Computed values

- Ca3Si2P2N8 (P-4): an estimate of Ce³⁺'s light (PBEsol ΔSCF and a learned potential's force constants) predicted full width at half maximum of each of the two Ce³⁺ emission sub-bands at room temperature 175 meV